Simulation summary

Compound & Symmetry & System & Theory & Remark & Result & observed \\
\hline
ZnSnP4O12 & C2/c & - & DFT-HSE06 & - & computed lowest direct bandgap 5.36 eV & - \\
BCaH$_3$NiO$_{10}$P$_2$ & C2/c & - & r2SCAN+U & - & energy above the ground-state hull 0.0 meV per atom; density 3.16 g/cm^3 & - \\
β-gallium(II) sulfide & P6$_3$/mmc & - & r2SCAN+rVV10 & - & C11 124 GPa; C12 32.8 GPa; C13 10.2 GPa; C33 36.9 GPa; C44 9.9 GPa & C11 = 122 GPa (Brillouin scattering by Polian et al.), C12 = 33 GPa (295 K, ultrasound), C13 = 14.3 GPa (single crystal), C33 = 35.8 GPa (β, single crystal, Brillouin scattering), C44 = 12 GPa (single crystal) \\
P$_2$Se$_6$Sr$_2$ & P2$_1$/c & - & r2SCAN+rVV10 & - & mean atomic volume 26.7 Å³ per atom & volume = 26.68 Å³/atom (diffraction) \\
B$_{12}$CaSn & Fm$\bar{3}$m & - & DFT-r2SCAN & - & Sn 5s electron count per atom (filled states) 1.9; occupied Sn 5s band centre relative to the VBM -4.99 eV; Sn 5p electron count per atom (filled states) 1.0; occupied Sn 5p band centre relative to the VBM -5.54 eV; B 2p electron count per atom (filled states) 2.5; occupied B 2p band centre relative to the VBM -4.63 eV & - \\
CeRbS$_2$ & R$\bar{3}$m & - & r2SCAN+rVV10 shifted to the HSE06 gap & - & RI (long-wavelength limit) 2.00; electronic contribution to the dielectric constant 3.99; n(589 nm) 2.06; Δn (long-wavelength limit) 0.097; optical anisotropy Δn (589 nm) 0.116; V-number 20 & - \\
Cs$_2$O$_{12}$TiW$_3$ & R$\bar{3}$m & - & DFT-r2SCAN & - & band gap E$_g$ neglecting spin-orbit coupling (r2SCAN) 2.93 eV & CsTi0.5W1.5O6 (alloy, Fd-3m): band gap = 3.5 eV (diffuse reflectance) \\
Ca$_3$La$_2$Pt$_4$ & P2$_1$/c & - & DFT-r2SCAN & - & D(E$_F$) with spin-orbit interaction 0.39 per eV per atom; E$_{coh}$ (SOC) 4.87 eV per atom & - \\
H$_2$O$_{10}$P$_3$V & P2$_1$/c & - & r2SCAN+U & - & K$_0$ 33 GPa & - \\
AsSc$_4$SeTe$_2$ & P2/m & - & DFT-r2SCAN & - & unscreened Drude plasma energy 3.22 eV; lowest bare plasma energy over all polarisations 2.27 eV; lowest plasmon energy 17.27 eV; absorptance averaged over the solar spectrum in the opaque limit 58 %; visible light transmission (VLT) through a 10 nm film 54 %; width of the hyperbolic region 0.52 eV & - \\
Y$_{0.125}$Bi$_{0.875}$VO$_4$ & I4$_1$/amd & random solid solution & DFT-HSE06 & - & computed fundamental gap including spin–orbit effects 3.69 eV; computed E$_g$ bowing factor 0.83 eV; SOC-corrected bandgap bowing parameter 1.00 eV & - \\
Cl$_{12}$Cs$_4$CuP$_2$ & C2/m & - & r2SCAN+rVV10 & - & n-type DOS effective mass 4.6 m₀; effective density of states for electrons at T = 300 K 2.5e+20 cm⁻³; ΔE to next CB (same spin) 1.70 eV; effective mass (holes) 3.4 m₀; hole density-of-states effective mass 4.7 m₀; effective density of states for holes at T = 300 K 2.6e+20 cm⁻³ & - \\
FeNiPt$_2$ & I4/mmm & - & r2SCAN+SOC & - & total spin magnetisation (μ₀M_spin) 1.06 T & - \\
Mg$_2$NbRh$_3$ & P4/mmm & - & DFT-r2SCAN & - & reflectivity at 450 nm 48 %; reflectivity at 550 nm 52 %; reflectivity at 633 nm 50 %; reflectivity at 650 nm 51 % & - \\
CaCd$_7$Te$_{16}$ & R$\bar{3}$ & - & r2SCAN+rVV10 & - & mean atomic volume 31.4 Å³ per atom & - \\
Ir(111) on LaOBr(001) (matlockite structure) & - & - & r2SCAN+rVV10 & this method failed a lab check: a work of adhesion's change between two substrates & separation work 0.42 J/m2; adhesion energy W$_{ad}$ (capped at twice the metal's surface energy) 0.42 J/m2; contact angle θ 149 degrees & - \\
Na$_2$C$_6$O$_4$Br$_2$·4H$_2$O & P$\bar{1}$ & - & r2SCAN+rVV10 & - & electron effective mass 15.00 m₀ & - \\
BeMgSe$_2$ & I$\bar{4}$2d & 300 K & DFT-r2SCAN & - & κ$_L$,a 20 W/(m K); κ$_{ph}$ ∥ b 20 W/(m K); κ$_{ph}$ ∥ c 17 W/(m K) & - \\
SnS$_2$ (tin disulfide) & Ibam & - & r2SCAN+rVV10 & - & NN Sn–S separation 2.42 Å & - \\
Na2CdSnSeS3 & P1 & - & DFT (LDA) & - & electron effective mass 0.25 m₀ & - \\
RhBr$_{2}$Cl & Fddd & - & r2SCAN+rVV10 & - & energy above the ground-state hull 0.0 meV per atom; atomisation energy per atom 3.21 eV per atom; density 5.04 g/cm^3 & - \\
Mg2RuZn3 & R-3m & - & DFT-r2SCAN & - & ε$_2$^inter(3 eV) 19; ε$_2$^inter(5 eV) 8.1 & - \\
AgScSe$_2$ & R3m & - & DFT-r2SCAN & - & K$_0$ 63 GPa & - \\
IrNb$_2$Zn & P4/mmm & - & DFT-PBEsol & without LO-TO splitting & highest-frequency Γ mode without LO–TO splitting 224 1/cm & - \\